Experimental results

formula	unit-cell volume (measured) [Å³]
La4Ge3 (Th3P4 type, I-43d, Z = 4)	819
C4H8N5Cl (P-1, 36 atoms per cell, 291 K, diffraction)	354.6